First-principles data

With PBEsol, we obtain for a S dopant on a N site (S_N) (site 6 of 6) in InGa2Al3N6 [P3m1, no. 156] (site fraction 1/18) a theoretical widest band gap in the vicinity of the Fermi level of 0.701 eV and a theoretical HOMO-LUMO gap of 0.000 eV.
Calculations on Ta2Os5SiB2 [P4/mbm, no. 127] with PBE yield a total magnetic moment per atom of 0.00 Bohr magnetons per atom.
With r2SCAN+rVV10, we obtain for Pd2Hg [I41/amd, no. 141] a V/N of 16.3 Å^3/atom.
Calculations on Li2CrMoO4 [Pmc21, no. 26] with r2SCAN (remark: the magnetic order is undecided) yield a largest atom-resolved magnetic moment of 1.95 Bohr magnetons, a μ_0M of 0.00 T and a spin polarization ratio at the Fermi energy (absolute value) of 0.0 %.
With MACE-MPA-0 (machine-learned potential), we obtain for ordered Sn0.375Si0.625 [R3m, no. 160] ((0001)-plane biaxial strain: +1.6%) an E_strain of 5.010 meV/atom and a mean in-plane stress (negative in compression) of 1.905 GPa.
With HSE (25% exact exchange in Si, 33% in Ge) defect energies in mass action, we obtain for germanium doped with 10^20.45 gallium atoms/cm³ and 10^20.7 tin atoms/cm³ at a growth temperature of 900 °C a log10 of the hole concentration in cm⁻³ of 20.45 and a log₁₀(solubility/cm⁻³) of 20.72.
Calculations on Ta2ReTc [P4/mmm] with r2SCAN yield a formation energy from the elements of -0.54 eV per atom.
With rev-vdW-DF2, we obtain for Ge2STe [R3m] (+1.5% biaxial strain in the (0001) plane, other dimensions held) a mean nearest-neighbour (NN) spacing of 2.727 Å, a minimum distance from S to its nearest neighbors of 2.624 Å and a longest S–X distance (X = first-shell neighbor) of 2.624 Å.
With rev-vdW-DF2, we obtain for lead monoselenide (PbSe) [Cmcm, no. 63] a formation energy from the elements of -0.52 eV per atom. As measured, PbSe (Fm-3m) has a formation enthalpy of -102.9 kJ/mol, or -0.5332 eV/atom (298 K).
With HSE (33% exact exchange) defect energies in mass action, we obtain for a crystal of GaAs with beryllium doping of 10^19.6 per cm³, thermally annealed at 725 °C following 900 °C growth at anion share 0.62 under hydrogen at 10^−1 bar a log10 of the hole concentration in cm⁻³ of 19.60, a log₁₀(solubility/cm⁻³) of 20.07 and a chemical potential excess over saturation of -0.238 eV.
With r2SCAN, we obtain for BiIrSe [P21/c, no. 14] a bulk elastic modulus of 118 GPa.
With HSEsol, we obtain for LuInGa2O6 [P-3m1] (on the lattice of ScInGa2O6) a theoretical lowest direct bandgap of 4.039 eV.
With PBEsol, we obtain for CaC2 [I4/mmm] (at 5 GPa) a V/N of 14.4 Å^3/atom. As measured, CaC2 (P-1) at ambient pressure has a volume of 16.32 Å³/atom (diffraction).
With r2SCAN+rVV10, we obtain for LiBaFeSe3 [C2/m, no. 12] a min(E_non-FM) − E_FM of -241 meV per magnetic atom.
Calculations on copper(II) aluminate (CuAl2O4) [Fd-3m, no. 227] with r2SCAN (remark: the magnetic order is undecided) yield a largest atom-resolved magnetic moment of 0.69 Bohr magnetons, a μ_0M of 0.00 T and a spin polarization ratio at the Fermi energy (absolute value) of 0.0 %.
Calculations on Ba2AsP5 [Cm] with r2SCAN+rVV10 yield a formation energy from the elements of -0.82 eV per atom.